First-principles data

According to DFT-PBE, ordered Mg0.2Cd0.8Te (Imm2) ((010) biaxial strain, ε = +1.2%) has a unit-cell edge length a of 4.726 angstrom, a b-axis length of 23.08 angstrom, a c-axis lattice parameter of 6.668 angstrom, a crystal density of 5.077 g/cm³, an avg. NN distance rNN of 2.855 angstrom and a distance from cadmium to the closest atom in its first coordination shell of 2.871 angstrom.
According to DFT-PBEsol, AlGaBAs3 (P3m1) has a unit-cell edge length a of 3.795 angstrom, a c-axis lattice parameter of 9.476 angstrom, a crystal density of 4.668 g/cm³, an avg. NN distance rNN of 2.265 angstrom, a distance from aluminum to the closest atom in its first coordination shell of 2.389 angstrom and a longest Al–neighbour distance in the first coordination sphere of 2.439 angstrom.
According to DFT-PBEsol, In3P2As (P3m1) has a unit-cell edge length a of 4.206 angstrom, a c-axis lattice parameter of 10.30 angstrom, a crystal density of 5.063 g/cm³ and an avg. NN distance rNN of 2.559 angstrom.
At the DFT-PBE level, Li2MgMn3O8 (R-3m) shows a unit-cell edge length a of 5.769 angstrom, a c-axis lattice parameter of 14.68 angstrom, a crystal density of 3.897 g/cm³, an avg. NN distance rNN of 1.928 angstrom and an average nearest-neighbor distance around Li (CN = 3) of 1.920 angstrom.
According to DFT-PBEsol, antifluorite diberyllium carbide (under an applied pressure of 10 GPa) has a unit-cell edge length a of 4.246 angstrom, a crystal density of 2.606 g/cm³, an avg. NN distance rNN of 1.839 angstrom, a distance from beryllium to the closest atom in its first coordination shell of 1.839 angstrom, a longest Be–neighbour distance in the first coordination sphere of 1.839 angstrom and a (V − V0)/V0 of -4.367 %. In experiments on Be2C (Fm-3m) at ambient pressure, the density is 2.44 g/cm³ (X-ray). In experiments on Be2C (cubic, Fm-3m) at ambient pressure, a = 4.339 Å.
At the PBE+D3(BJ) level, ordered HfS0.25Se1.75 (P1) shows a unit-cell edge length a of 3.707 angstrom, a b-axis length of 6.418 angstrom and a c-axis lattice parameter of 12.64 angstrom.
According to DFT-r2SCAN, sodium azide (R-3m) (under an applied pressure of 10 GPa) has a unit-cell edge length a of 3.221 angstrom, a c-axis lattice parameter of 15.21 angstrom, a crystal density of 2.369 g/cm³, an avg. NN distance rNN of 1.455 angstrom, a distance from nitrogen to the closest atom in its first coordination shell of 1.171 angstrom and a longest N–neighbour distance in the first coordination sphere of 1.171 angstrom. Experimentally, NaN3 (F5_1 type, R-3m) at ambient pressure has a = 3.64, c = 15.2 Å. Experimentally, NaN3 (hexagonal, R-3m) at ambient pressure has a density of 1.846 g/cm³ (293 K).
At the DFT-PBEsol level, half-Heusler TiNiGe (F-43m) (at 6 GPa) shows a unit-cell edge length a of 5.527 angstrom, a crystal density of 7.048 g/cm³, an avg. NN distance rNN of 2.393 angstrom, a distance from germanium to the closest atom in its first coordination shell of 2.393 angstrom, a longest Ge–neighbour distance in the first coordination sphere of 2.393 angstrom and a (V − V0)/V0 of -3.406 %. Measurements on TiNiGe (NiTiSi type, Pnma) at ambient pressure find a density of 7.11 g/cm³ (293 K, X-ray density, X-ray diffraction).
According to DFT-PBEsol, AlNaGe (P4/nmm) has a unit-cell edge length a of 4.146 angstrom, a c-axis lattice parameter of 7.353 angstrom, a crystal density of 3.221 g/cm³ and an avg. NN distance rNN of 2.777 angstrom. As measured, it has a = 4.164, c = 7.427 Å (diffraction).
At the DFT-PBEsol level, ZnMgSSe (P3m1) (under an applied pressure of 3 GPa) shows a unit-cell edge length a of 3.907 angstrom, a c-axis lattice parameter of 6.495 angstrom, a crystal density of 3.881 g/cm³, an avg. NN distance rNN of 2.382 angstrom, a distance from selenium to the closest atom in its first coordination shell of 2.407 angstrom and a longest Se–neighbour distance in the first coordination sphere of 2.469 angstrom.
According to PBE+D3(BJ), 2H-tin(IV) sulfide ((0001) biaxial strain, ε = +1%) has a unit-cell edge length a of 3.704 angstrom, a c-axis lattice parameter of 5.725 angstrom, a crystal density of 4.462 g/cm³, an avg. NN distance rNN of 2.592 angstrom, a distance from sulfur to the closest atom in its first coordination shell of 2.592 angstrom and a longest S–neighbour distance in the first coordination sphere of 2.592 angstrom. In experiments on unstrained SnS2 (CdI2 type, P-3m1), a = 3.643 Å (single crystal). In experiments on unstrained SnS2 (hexagonal, P-3m1), the density is 4.51 g/cm³.
According to DFT-PBEsol, zirconium mononitride (P6_3/mmc) has a unit-cell edge length a of 3.158 angstrom, a c-axis lattice parameter of 5.429 angstrom, a crystal density of 7.455 g/cm³, an avg. NN distance rNN of 2.273 angstrom and a shortest nearest-neighbor distance of 2.273 angstrom. In the lab, ZrN (cubic, Fm-3m) shows a density of 7.35 g/cm³ (theoretical density).
At the DFT-r2SCAN level, Nb substituting for Ta in TaVWN3 (P-6) (16.7% Nb) shows a unit-cell edge length a of 5.100 angstrom, a c-axis lattice parameter of 2.813 angstrom, an average distance from the impurity site to the 6 nearest atoms of 2.146 angstrom and a relative variation of the volume per atom of 0.013 %.
According to DFT-PBEsol, KYS2 (R-3m) (at 2 GPa) has a unit-cell edge length a of 3.945 angstrom, a c-axis lattice parameter of 21.37 angstrom, a crystal density of 3.322 g/cm³, an avg. NN distance rNN of 2.808 angstrom, a distance from sulfur to the closest atom in its first coordination shell of 2.714 angstrom and a longest S–neighbour distance in the first coordination sphere of 2.714 angstrom. In the lab, KYS2 (α-NaFeO2 type, R-3m) at ambient pressure shows a = 4.022 Å (X-ray diffraction).
At the DFT-PBEsol level, AlB2-type yttrium diboride shows a unit-cell edge length a of 3.273 angstrom, a c-axis lattice parameter of 3.822 angstrom, a crystal density of 5.176 g/cm³, an avg. NN distance rNN of 2.156 angstrom, a distance from boron to the closest atom in its first coordination shell of 1.890 angstrom and a longest B–neighbour distance in the first coordination sphere of 1.890 angstrom. In the lab, it shows a = 3.29, c = 3.835 Å (AlB2 type) and a density of 5.07 g/cm³ (AlB2 type, X-ray density).
According to PBE+D3(BJ), MoSSe (P-6m2) has a unit-cell edge length a of 3.210 angstrom, a c-axis lattice parameter of 12.40 angstrom, a crystal density of 6.211 g/cm³, an avg. NN distance rNN of 2.464 angstrom and an average nearest-neighbor distance around Mo (CN = 6) of 2.464 angstrom.
According to DFT-PBEsol, layered lithium cobaltate (R-3m) ((0001) biaxial strain, ε = -1.5%) has a unit-cell edge length a of 2.773 angstrom, a c-axis lattice parameter of 13.94 angstrom, a crystal density of 5.253 g/cm³, an avg. NN distance rNN of 1.939 angstrom, a distance from cobalt to the closest atom in its first coordination shell of 1.897 angstrom and a longest Co–neighbour distance in the first coordination sphere of 1.897 angstrom. Measurements on unstrained LiCoO2 (α-NaFeO2 type, R-3m) find a = 2.819, c = 14.069 Å and a density of 5.06 g/cm³ (theoretical density of the crystal).
At the DFT-r2SCAN level, Cd2BaP2 (P-3m1) shows a unit-cell edge length a of 4.426 angstrom, a c-axis lattice parameter of 7.600 angstrom, a crystal density of 5.462 g/cm³, an avg. NN distance rNN of 2.789 angstrom and a shortest nearest-neighbor distance of 2.671 angstrom. When it is measured, a = 4.402 Å (powder, Guinier X-ray diffraction).
At the DFT-PBEsol level, anti-CdI2-type ditantalum carbide ((0001) biaxial strain, ε = -3.6%) shows a unit-cell edge length a of 2.984 angstrom, a c-axis lattice parameter of 5.028 angstrom, a crystal density of 16.02 g/cm³, an avg. NN distance rNN of 2.146 angstrom, a distance from carbon to the closest atom in its first coordination shell of 2.146 angstrom and a longest C–neighbour distance in the first coordination sphere of 2.146 angstrom. Experiment gives unstrained Ta2C (P-3m1) a density of 15 g/cm³. Experiment gives unstrained Ta2C (α, hexagonal, P-3m1) a = 3.091 Å.
According to DFT-PBEsol, bromargyrite (silver(I) bromide) has a unit-cell edge length a of 5.675 angstrom, a crystal density of 6.823 g/cm³, an avg. NN distance rNN of 2.838 angstrom and an average nearest-neighbor distance around Ag (CN = 6) of 2.838 angstrom. Measurements on it find a = 5.774 Å (fcc) and a density of 6.473 g/cm³ (rock-salt).
At the DFT-PBEsol level, alpha-quartz SiO2 (P3121) (+1% biaxial strain in the (0001) plane) shows a unit-cell edge length a of 5.008 angstrom, a c-axis lattice parameter of 5.446 angstrom, a crystal density of 2.530 g/cm³, an avg. NN distance rNN of 1.621 angstrom, a distance from silicon to the closest atom in its first coordination shell of 1.621 angstrom and a longest Si–neighbour distance in the first coordination sphere of 1.624 angstrom. When unstrained SiO2 (quartz, P3121) is measured, a = 4.913, c = 5.405 Å (298 K). When unstrained SiO2 (β-quartz (low-temperature form, trigonal), P3121) is measured, the density is 2.65 g/cm³ (293 K).
According to DFT-PBEsol, TiMo3Ge8 (Pm) has a unit-cell edge length a of 6.371 angstrom, a b-axis length of 3.415 angstrom, a c-axis lattice parameter of 8.646 angstrom, a crystal density of 8.093 g/cm³, an avg. NN distance rNN of 2.586 angstrom and a β angle of the conventional unit cell of 90.05 deg.
According to DFT-PBEsol, hexagonal gallium(III) nitride (uniaxial strain ε = -3% along [0001]) has a unit-cell edge length a of 3.204 angstrom, a c-axis lattice parameter of 5.030 angstrom, a crystal density of 6.219 g/cm³, an avg. NN distance rNN of 1.930 angstrom, a distance from nitrogen to the closest atom in its first coordination shell of 1.930 angstrom and a longest N–neighbour distance in the first coordination sphere of 1.940 angstrom. In the lab, unstrained GaN (P63mc) shows a = 3.18, c = 5.16 Å. In the lab, unstrained GaN (wurtzite, P63mc) shows a density of 6.15 g/cm³.
According to DFT-PBE, TaLaSr2As4 (C2/m) has a unit-cell edge length a of 14.50 angstrom, a b-axis length of 4.121 angstrom, a c-axis lattice parameter of 7.266 angstrom, a crystal density of 6.179 g/cm³, an avg. NN distance rNN of 2.839 angstrom and a β angle of the conventional unit cell of 100.3 deg.
According to DFT-PBEsol, Al2BN3 (P6_3mc) has a unit-cell edge length a of 2.948 angstrom, a c-axis lattice parameter of 14.36 angstrom, a crystal density of 3.284 g/cm³ and an avg. NN distance rNN of 1.720 angstrom.
At the DFT-r2SCAN level, indium metal (Im-3m) shows a unit-cell edge length a of 3.764 angstrom, a crystal density of 7.153 g/cm³, an avg. NN distance rNN of 3.259 angstrom and an average nearest-neighbor distance around In (CN = 8) of 3.259 angstrom. Experimentally, In (face-centred tetragonal, I4/mmm) has a density of 7.3 g/cm³ (293 K).
At the DFT-PBEsol level, Te substituting for P (next to 1 Al and 3 In) in In2AlP2Sb (P3m1) (1 in 8) shows a unit-cell edge length a of 4.247 angstrom, a c-axis lattice parameter of 10.47 angstrom, an average distance from the impurity site to the 4 nearest atoms of 2.824 angstrom and a relative variation of the volume per atom of 3.270 %.
According to DFT-PBEsol, bcc molybdenum (under an applied pressure of 5 GPa) has a unit-cell edge length a of 3.112 angstrom, a crystal density of 10.58 g/cm³, an avg. NN distance rNN of 2.695 angstrom, a distance from molybdenum to the closest atom in its first coordination shell of 2.695 angstrom, a longest Mo–neighbour distance in the first coordination sphere of 2.695 angstrom and a (V − V0)/V0 of -1.698 %. In experiments on Mo (Im-3m) at ambient pressure, a = 3.146 Å (X-ray powder camera). In experiments on Mo (bcc, Im-3m) at ambient pressure, the density is 10.21 g/cm³ (273 K).
At the r2SCAN+rVV10 level, a Mg dopant on a Sb site (site 1 of 2) in Sn2Sb2Te5 (R3m) (dopant: Mg, 25%) shows a unit-cell edge length a of 4.296 angstrom, a c-axis lattice parameter of 54.44 angstrom, an average distance from the impurity site to the 6 nearest atoms of 2.968 angstrom and a relative variation of the volume per atom of -2.719 %.
At the DFT-PBE level, SnSi3 (Cm) shows a unit-cell edge length a of 7.053 angstrom, a b-axis length of 4.073 angstrom, a c-axis lattice parameter of 7.086 angstrom, a crystal density of 3.510 g/cm³, an avg. NN distance rNN of 2.431 angstrom and an average nearest-neighbor distance around Si (CN = 4) of 2.478 angstrom.
According to DFT-PBEsol, O3-sodium chromium oxide (uniaxial strain ε = -3% along [1-100]) (remark: not the ground state) has a unit-cell edge length a of 2.925 angstrom, a c-axis lattice parameter of 15.89 angstrom, a crystal density of 4.445 g/cm³, an avg. NN distance rNN of 2.068 angstrom, a distance from chromium to the closest atom in its first coordination shell of 1.981 angstrom and a longest Cr–neighbour distance in the first coordination sphere of 2.006 angstrom. Experiment gives unstrained NaCrO2 (R-3m) a = 2.975, c = 15.968 Å.
At the r2SCAN+D3(BJ) level, a Te dopant on an I site in paraelectric antimony sulfide iodide (1 in every 8 substituted) shows a unit-cell edge length a of 8.650 angstrom, a b-axis length of 4.087 angstrom, a c-axis lattice parameter of 10.16 angstrom, an average distance from the impurity site to the 2 nearest atoms of 2.996 angstrom and a relative variation of the volume per atom of -0.554 %.